Within r²SCAN, a random substitutional alloy of LaRh1.5Cu0.5Si2 (I4/mmm, #139) is found to have a mean atomic volume of 17.5 Å³/atom. Nb2CSb MAX phase (P63/mmc) was studied in SevenNet-l3i5 (machine-learned potential), where its mean atomic volume equals 16.4 Å³/atom. Within GGA-PBEsol, CoPdSi (P4/nmm, #129) is found to have a mean atomic volume of 12.4 Å³/atom. Within GGA-PBEsol, Hf2Zr3N4 (P-3m1, #164) is found to have a mean atomic volume of 12.9 Å³/atom. chalcopyrite CuInTe2 ((001) plane strained biaxially by +1%) was studied in CHGNet 0.3.0 (machine-learned potential), where its mean atomic volume equals 31.2 Å³/atom. Measurements on unstrained CuInTe2 (I-42d) find a volume of 29.33 Å³/atom (diffraction). CaAlTa2O6 (Pmmm, #47) was studied in r2SCANh, where its mean atomic volume equals 11.3 Å³/atom. Within r²SCAN, BaLa4In5 (P4/mmm, #123) is found to have a mean atomic volume of 32.4 Å³/atom. Within r²SCAN, Sr4Ca2Mn2TiGe3O18 (P-3, #147) is found to have a mean atomic volume of 10.9 Å³/atom. full-Heusler HfPd2In was studied in rVV10, where its mean atomic volume equals 18.3 Å³/atom. Ba2PtCu (P2_1/m, #11) was studied in LDA, where its mean atomic volume equals 27.9 Å³/atom. Within r²SCAN, La6RhAu3 (P21/c) is found to have a mean atomic volume of 31.6 Å³/atom. Mg2Al2Se5 (P-3m1, #164) was studied in r2SCAN+D3(BJ), where its mean atomic volume equals 22.9 Å³/atom. Within GGA-PBEsol, 2H-BaNiO3 (P63/mmc) (-2% biaxial strain in the (11-20) plane) is found to have a mean atomic volume of 12.6 Å³/atom. When unstrained BaNiO3 (P63/mmc) is measured, the volume is 13.20 Å³/atom (diffraction). Li2Ca2BiSb (P-6m2, #187) was studied in r2SCAN+rVV10, where its mean atomic volume equals 25.1 Å³/atom. BaAg2SnS4 (I222) was studied in r2SCAN+rVV10, where its mean atomic volume equals 24.7 Å³/atom. Measurements on it find a volume of 24.78 Å³/atom (diffraction). In7Pb5 (Pmm2, #25) was studied in HSE06, where its mean atomic volume equals 28.7 Å³/atom. Within r2SCAN+rVV10, LiOH (P4/nmm, #129) is found to have a mean atomic volume of 8.5 Å³/atom. Experimentally, it has a volume of 9.08 Å³/atom (diffraction). Within r2SCAN+U, Cu2CoSeO6 (C2/c, #15) is found to have a mean atomic volume of 10.4 Å³/atom. BaPdCuSn2 (P4/nmm) was studied in r²SCAN, where its mean atomic volume equals 24.0 Å³/atom. LuPtGa (Pnma, #62) was studied in r²SCAN, where its mean atomic volume equals 18.5 Å³/atom. Within GGA-PBEsol, W2Ta2C3 (C2/m) is found to have a mean atomic volume of 11.6 Å³/atom. thenardite-type Ag2SO4 was studied in r2SCAN+D4, where its mean atomic volume equals 13.5 Å³/atom. In experiments on Ag2SO4 (Fddd), the volume is 13.40 Å³/atom (diffraction). BaMgHg2Al2 (P-3m1, #164) was studied in r²SCAN, where its mean atomic volume equals 24.9 Å³/atom. InAl5N4As2 (R3, #146) ((0001) plane strained biaxially by +2.4%) was studied in LDA, where its mean atomic volume equals 15.9 Å³/atom. Within SevenNet-0 (machine-learned potential), BaBi2Al2O7 (R32) is found to have a mean atomic volume of 18.4 Å³/atom. Within r²SCAN, Sc3Ni7Al2 (R-3m, #166) is found to have a mean atomic volume of 13.6 Å³/atom. Within r²SCAN, Sn12Ge4Si (Fd-3m, #227) is found to have a mean atomic volume of 35.7 Å³/atom. RbAgPbF6 (P312, #149) was studied in GGA-PBEsol, where its mean atomic volume equals 20.5 Å³/atom. ordered Sc0.75Al0.25N (I-43m, #217) was studied in r²SCAN, where its mean atomic volume equals 10.7 Å³/atom. Sc6SbAs5 (C2/m, #12) was studied in r²SCAN, where its mean atomic volume equals 21.3 Å³/atom. Within r²SCAN, Sr2Pd4Sn3As (P-4m2, #115) is found to have a mean atomic volume of 22.7 Å³/atom. Ti8Zn3Pt (C2/m, #12) was studied in GGA-PBEsol, where its mean atomic volume equals 15.6 Å³/atom.